Computed values

Compound & Space group & lab value & Functional & Remark & Result \\
\hline
monoclinic Ni1 O5 P1 Sb1 & No. 15 & - & r²SCAN+U+rVV10 & - & maximum local magnetic moment 1.71 μ_B; volume magnetization μ0M 0.00 T; energy gain of the FM state over the most stable alternative spin configuration -4 meV per magnetic atom \\
tetragonal Ge1 Ti3 & No. 82 & - & r²SCAN+rVV10 & the magnetic order is undecided & maximum local magnetic moment 0.30 μ_B; volume magnetization μ0M 0.00 T; magnitude of the spin polarisation of the Fermi-level density of states 0.00 %; energy gain of the FM state over the most stable alternative spin configuration -3 meV per magnetic atom \\
tetragonal O4 V1 Zr1 & No. 88 & - & r²SCAN+U & the magnetic order is undecided & maximum local magnetic moment 0.76 μ_B; volume magnetization μ0M 0.18 T; energy gain of the FM state over the most stable alternative spin configuration 1 meV per magnetic atom \\
orthorhombic Al1 Er1 Fe2 & No. 51 & - & DFT (r2SCAN) & 4f moments left out; the magnetic order is undecided & maximum local magnetic moment 2.46 μ_B; volume magnetization μ0M 0.73 T; magnitude of the spin polarisation of the Fermi-level density of states 14 %; energy gain of the FM state over the most stable alternative spin configuration 3 meV per magnetic atom \\
orthorhombic Fe2 O1 S2 Sr1 & No. 59 & ordered moment = 3.3 μB (for Fe, 10 K, neutron powder diffraction) & DFT (r2SCAN) & - & maximum local magnetic moment 2.93 μ_B; volume magnetization μ0M 0.00 T; energy gain of the FM state over the most stable alternative spin configuration -78 meV per magnetic atom \\
hexagonal K1 O9 Si2 V3 & No. 194 & - & r²SCAN+U & - & maximum local magnetic moment 1.47 μ_B; volume magnetization μ0M 0.00 T; energy gain of the FM state over the most stable alternative spin configuration -5 meV per magnetic atom \\
cubic Ba2 Cu1 Nb1 O6 & No. 225 & - & r²SCAN+U & - & maximum local magnetic moment 0.96 μ_B; volume magnetization μ0M 0.00 T; energy gain of the FM state over the most stable alternative spin configuration -95 meV per magnetic atom \\
PbBiFeHfO6 & R3 & - & r²SCAN+U & - & maximum local magnetic moment 4.02 μ_B; volume magnetization μ0M 0.00 T; energy gain of the FM state over the most stable alternative spin configuration -11 meV per magnetic atom \\
hexagonal Se3 Ti1 V2 & No. 194 & - & r²SCAN+rVV10 & - & maximum local magnetic moment 2.35 μ_B; volume magnetization μ0M 0.00 T; energy gain of the FM state over the most stable alternative spin configuration -149 meV per magnetic atom \\
orthorhombic Ag1 F8 Fe2 & No. 53 & - & r²SCAN+U & - & maximum local magnetic moment 4.03 μ_B; volume magnetization μ0M 0.00 T; energy gain of the FM state over the most stable alternative spin configuration -98 meV per magnetic atom \\
triclinic Cu1 Mn2 Ni1 O6 & No. 1 & - & r²SCAN+U & - & maximum local magnetic moment 2.60 μ_B; volume magnetization μ0M 0.37 T; energy gain of the FM state over the most stable alternative spin configuration -61 meV per magnetic atom \\
GdHIF & R-3m & - & DFT (r2SCAN) & - & maximum local magnetic moment 6.88 μ_B; volume magnetization μ0M 0.00 T; energy gain of the FM state over the most stable alternative spin configuration -2 meV per magnetic atom \\
tetragonal Al1 O32 Ti15 & No. 119 & - & DFT (r2SCAN) & the magnetic order is undecided & maximum local magnetic moment 0.16 μ_B; volume magnetization μ0M 0.02 T \\
triclinic Al1 Hf2 Mn1 Nb5 O24 Sc3 & No. 2 & - & DFT (r2SCAN) & the magnetic order is undecided & maximum local magnetic moment 3.24 μ_B; volume magnetization μ0M 0.11 T; energy gain of the FM state over the most stable alternative spin configuration 0.0 meV per magnetic atom \\
monoclinic Al1 P4 Ti3 & No. 6 & - & r²SCAN+rVV10 & - & maximum local magnetic moment 0.42 μ_B; volume magnetization μ0M 0.01 T; magnitude of the spin polarisation of the Fermi-level density of states 4 %; energy gain of the FM state over the most stable alternative spin configuration 14 meV per magnetic atom \\
cubic Au1 O1 Ti3 & No. 221 & - & DFT (r2SCAN) & - & maximum local magnetic moment 0.40 μ_B; volume magnetization μ0M 0.32 T; magnitude of the spin polarisation of the Fermi-level density of states 56 %; energy gain of the FM state over the most stable alternative spin configuration 16 meV per magnetic atom \\
rhombohedral Fe3 Mn2 O24 P6 W1 & No. 146 & - & r²SCAN+U & - & maximum local magnetic moment 4.33 μ_B; volume magnetization μ0M 0.10 T; energy gain of the FM state over the most stable alternative spin configuration -17 meV per magnetic atom \\
Fe3Co3Ge2 & Pmmm & - & DFT (r2SCAN) & - & maximum local magnetic moment 2.97 μ_B; volume magnetization μ0M 1.44 T; magnitude of the spin polarisation of the Fermi-level density of states 19 %; energy gain of the FM state over the most stable alternative spin configuration 92 meV per magnetic atom \\
MnAl3 & I4/mmm & - & DFT (r2SCAN) & - & maximum local magnetic moment 2.90 μ_B; volume magnetization μ0M 0.00 T; magnitude of the spin polarisation of the Fermi-level density of states 0.00 %; energy gain of the FM state over the most stable alternative spin configuration -39 meV per magnetic atom \\
orthorhombic Fe1 Mn3 Sc2 & No. 63 & - & DFT (r2SCAN) & the magnetic order is undecided & maximum local magnetic moment 3.37 μ_B; volume magnetization μ0M 0.42 T; magnitude of the spin polarisation of the Fermi-level density of states 1 %; energy gain of the FM state over the most stable alternative spin configuration -130 meV per magnetic atom \\
orthorhombic Ni1 S5 Zn3 & No. 31 & - & r²SCAN+rVV10 & the magnetic order is undecided & maximum local magnetic moment 1.27 μ_B; volume magnetization μ0M 0.00 T; magnitude of the spin polarisation of the Fermi-level density of states 0.00 %; energy gain of the FM state over the most stable alternative spin configuration -65 meV per magnetic atom \\
Gd7LuGa8O24 & Cm & - & DFT (r2SCAN) & the magnetic order is undecided & maximum local magnetic moment 6.86 μ_B; volume magnetization μ0M 0.18 T; energy gain of the FM state over the most stable alternative spin configuration -2 meV per magnetic atom \\
triclinic Cs9 K3 Mn2 O24 W4 & No. 2 & - & r²SCAN+U & the magnetic order is undecided & maximum local magnetic moment 0.81 μ_B; volume magnetization μ0M 0.03 T; energy gain of the FM state over the most stable alternative spin configuration 0.0 meV per magnetic atom \\
B2 CoGa & - & - & DFT (r2SCAN) & - & maximum local magnetic moment 0.72 μ_B; volume magnetization μ0M 0.00 T; magnitude of the spin polarisation of the Fermi-level density of states 0.00 %; energy gain of the FM state over the most stable alternative spin configuration -39 meV per magnetic atom \\